Calculated properties

According to r2SCAN+rVV10 with HSE06 band edges, Pnma YAlO3(001) on R3m GeTe(11-20) has a valence band step from GeTe to YAlO₃ of -3.60 eV and a conduction band step from GeTe to YAlO₃ of 3.05 eV.
According to r2SCAN meta-GGA, HfRuZn₁₁ (space group C2/m, monoclinic) has a per-atom electron population of the occupied Hf(5d) states of 3.7, a band center ε_5d − E_F of occupied Hf states of -2.10 eV, a per-atom electron population of the occupied Ru(4d) states of 8.0, a band center ε_4d − E_F of occupied Ru states of -2.22 eV, a per-atom electron population of the occupied Zn(3d) states of 10 and a band center ε_3d − E_F of occupied Zn states of -7.70 eV.
At the r2SCAN+rVV10 level, a single manganese impurity atom in 1T-vanadium diselenide (remark: it replaces V; with a chemical potential of -2.55 eV for the replaced atom) shows an E_sol relative to the pure solute element of -2.16 eV.
According to r2SCAN meta-GGA, GaTi₄Se₄S₄ (space group F-43m, cubic) has an energy above the hull (EAH) of 11 meV per atom, a cohesive energy E_c of 4.70 eV per atom and a density ρ of 4.21 g cm⁻³.
According to r2SCAN and r2SCAN+rVV10, ordered Mg₀.₂Cd₀.₈Te (space group I-4m2, tetragonal) has a highest linear electro-optical (Pockels) coefficient of 5.58 pm/V, a maximum electro-optic figure of merit n³r of 99.8 pm/V and a largest n³r divided by the dielectric constant along the field of 10.3 pm/V.
According to r2SCAN+rVV10, Ca5Sb2Te2 (space group Cmce) (at 600 K) has a frequency at 50% cumulative lattice thermal conductivity of 35 cm^-1 and a frequency at 90% cumulative lattice thermal conductivity of 111 cm^-1.
At the r2SCAN+rVV10 and r2SCAN level, CaBiS2F (space group P4/nmm) shows a Froehlich coupling parameter of the electron polaron of 0.943, a stabilisation energy of the electron polaron of 30 meV, a Fröhlich electron-phonon coupling parameter for holes of 0.964, a hole polaron binding energy of 31 meV and a mean polar LO phonon energy of 32 meV.
At the r2SCAN + SOC level, holes in LiInSi₂O₆ (space group C2/c, monoclinic) (remark: The holes are so heavy that they may hop rather than move in bands, which the calculation assumes) shows a thermoelectric power at room temperature and a carrier density of 1e+18 cm⁻³ of 732 μV K⁻¹, a thermoelectric power at room temperature and a carrier density of 1e+19 cm⁻³ of 534 μV K⁻¹, a thermoelectric power at room temperature and a carrier density of 1e+20 cm⁻³ of 336 μV K⁻¹ and a thermoelectric power at room temperature and a carrier density of 1e+21 cm⁻³ of 146 μV K⁻¹.
At the r2SCAN+U level, Rb₄CaPu₃O₈ (space group R-3m, rhombohedral) shows a Bader volume averaged over Rb sites of 23.9 Å^3, a Bader volume averaged over Ca sites of 12.5 Å^3, a Bader volume averaged over Pu sites of 18.1 Å^3 and a Bader volume averaged over O sites of 15.8 Å^3.
According to HLE16, Ga₅N₃O₃ (space group Pmm2, orthorhombic) has an average electron effective mass of 0.32 m_e.
At the r2SCAN+rVV10 level, sodium sulfide (111) on bismuth selenide (0001) shows an ideal work of separation (W_sep) of 0.250 J m-2, a d_min (film–substrate) of 2.94 Å and an interfacial dipole of -0.723 eV.
According to DFT (PBEsol), Zr5Li (space group P4/mmm) (remark: without LO-TO splitting) has a highest-frequency Γ mode without LO–TO splitting of 365 cm^-1.
According to r2SCAN meta-GGA, the (001) surface of Pd₈In₂Se (space group P4/mmm, tetragonal) (a half-occupied layer of Se termination above 2 Pd) has an isotropic part of the surface stress tensor (positive for tension) of 1.2 N/m.
According to r2SCAN meta-GGA, LaRh2SnSb (space group P4/nmm) has a partial DOS of La 5d states at E_F per eV and La atom of 0.62, a partial DOS of La 4f states at E_F per eV and La atom of 0.068, a partial DOS of Rh 4d states at E_F per eV and Rh atom of 0.54, a partial DOS of Sn 5s states at E_F per eV and Sn atom of 0.022, a partial DOS of Sn 5p states at E_F per eV and Sn atom of 0.32 and a partial DOS of Sb 5s states at E_F per eV and Sb atom of 0.020.
According to DFT (PBEsol), SrCaAu₂Ga₂ (space group P-3m1, trigonal) (+1.5% uniaxial strain along [1-100], other dimensions held) has a frequency of the lowest Γ-point optical mode (negative values denote imaginary frequencies) of 55.54 cm^-1.
According to r2SCAN meta-GGA, Pt₁₂AlSn₃ (space group P4/mmm, tetragonal) has a bare plasma frequency ω_pl of 2.06 eV, a v_F,rms of 2.77 ×10⁵ m/s, a figure of merit ρ_0λ of 35.0 ×10⁻¹⁶ Ω m², a lowest plasma frequency ω_p of 1.23 eV, a maximum plasma frequency of 2.36 eV and a figure of merit ρλ along the optimal transport axis of 26.8 ×10⁻¹⁶ Ω m².
According to r2SCAN+rVV10 with HSE06 band edges, a Te antisite on the Zn site (Te_Zn) in ordered ZnTe₀.₅Se₀.₅ (space group P-4m2, tetragonal) (in the growth that favours it most) has a formation energy E_f of the defect with charge +2 for a Fermi level at the top of the valence band of 1.27 eV, a formation energy E_f of the defect with charge +1 for a Fermi level at the top of the valence band of 1.42 eV, a formation energy E_f of the defect with charge 0 for a Fermi level at the top of the valence band of 1.98 eV, a formation energy E_f of the defect with charge -1 for a Fermi level at the top of the valence band of 3.44 eV and a formation energy E_f of the defect with charge -2 for a Fermi level at the top of the valence band of 5.00 eV.
According to r2SCAN meta-GGA, CuAu-ordered copper indium sulfide has a frequency of the lowest Γ-point optical mode (negative values denote imaginary frequencies) of 66.34 cm^-1.
According to r2SCAN with HSE06 band edges, a Li-for-Be substitution (Li_Be) in ZnBeGe₂N₄ (space group I-4, tetragonal) (remark: further charges may be stable) has an unpaired electron count at charge 0 of 1 and an unpaired electron count at charge -1 of 0.00.
According to r2SCAN meta-GGA, Ba₂SeH₂ (space group I4/mmm, tetragonal) has an average electron effective mass of 0.50 m_e.
At the r2SCAN+rVV10 level, HfP₂S₆ (space group R3, rhombohedral) shows a volume per atom of 23 Å^3/atom.
At the HSE06+D3 level, Cs₂MgSn₃Se₈ (space group P2₁2₁2₁, orthorhombic) shows a unit-cell parameter a of 7.813 Å, a unit cell dimension b of 12.392 Å and a length of lattice vector c of 18.262 Å. Experiment gives it a = 7.905, b = 12.766, c = 18.474 Å (293 K, diffraction, on the paper's own axes).
At the HSE06 hybrid DFT level, the (110) surface of MgHg2Te3 (space group Cmc21) (ending in MgHgTe2 over Hg2Te2, from the bulk band edges) shows a surface electron affinity χ of 4.4 eV.
At the r2SCAN meta-GGA level, Mn₂Hg₅ (space group P4/mbm, tetragonal) shows a reflectivity (450 nm) of 68 %, a reflectivity (550 nm) of 69 %, a reflectivity (633 nm) of 68 % and a reflectivity (650 nm) of 67 %.
According to r2SCAN with HSE06 band edges, substitutional erbium on the indium site in BaInGaF$_{6}$ (space group P3m1, no. 156) (remark: further charges may be stable; 4f levels left out) has a (0/2+) level relative to the valence band maximum of 2.46 eV and a (0/2+) level's depth below the conduction band minimum of 2.35 eV.
According to r2SCAN with HSE06 band edges, a Si-site vacancy (V_Si) in orthorhombic inverse perovskite Ca₃SiO (space group Pnma, orthorhombic) (in the growth that favours it most) (remark: further charges may be stable) has a formation energy (E_F = E_g/2) of 1.14 eV.
According to r2SCAN meta-GGA, Pd₅InSi (space group P4/mmm, tetragonal) has a per-atom electron population of the occupied Si(3p) states of 2.7 and a band center ε_3p − E_F of occupied Si states of -4.07 eV.
At the DFT-LDA level, Ra₂ZnSeO₆ (space group Fm-3m, cubic) (on the lattice of Ra2ZnTeO6) shows a frequency of the lowest Γ-point optical mode (negative values denote imaginary frequencies) of -54.04 cm^-1.
At the r2SCAN+rVV10 level, RbAgZrTe₃ (space group P2₁/m, monoclinic) shows a Bader volume averaged over Rb sites of 28.6 Å^3, a Bader volume averaged over Ag sites of 21.4 Å^3, a Bader volume averaged over Zr sites of 15.2 Å^3 and a Bader volume averaged over Te sites of 42.4 Å^3.
At the r2SCAN + SOC level, C₁₄H₈S₂ (space group P2₁/c, monoclinic) shows a VB spin splitting of 0.00 meV, a VB spin-splitting coefficient α of 0.00 eV Å, a conduction-band spin splitting of 0.00 meV and a spin-splitting coefficient α_CB of 0.00 eV Å.
At the r2SCAN meta-GGA level, RbEuIrH6 (space group F-43m) shows an energy above the hull (EAH) of 10 meV per atom, a cohesive energy E_c of 3.24 eV per atom, a density ρ of 5.94 g cm⁻³ and a SOC-corrected formation energy of -0.564 eV per atom.
At the r2SCAN meta-GGA level, CaY₂InN (space group P4/mmm, tetragonal) shows a small-sphere absorption in water over the 400–700 nm range of 14 μm²/μm³ and a small-sphere absorption in water over the 700–1350 nm range of 4.9 μm²/μm³.